- Ca3Mn1.95Ru0.05O7 (Cmc21, orthorhombic n=2 Ruddlesden-Popper, Bb21m, 10 K): magnetic order (measured) antiferromagnetic